Q: What does r²SCAN give for scheelite ScVO4 (-2% biaxial strain parallel to (110))?
A: The volume is 10 Å3/atom.
Experimentally, unstrained ScVO4 (I41/amd) has a volume of 11.72 Å³/atom (diffraction).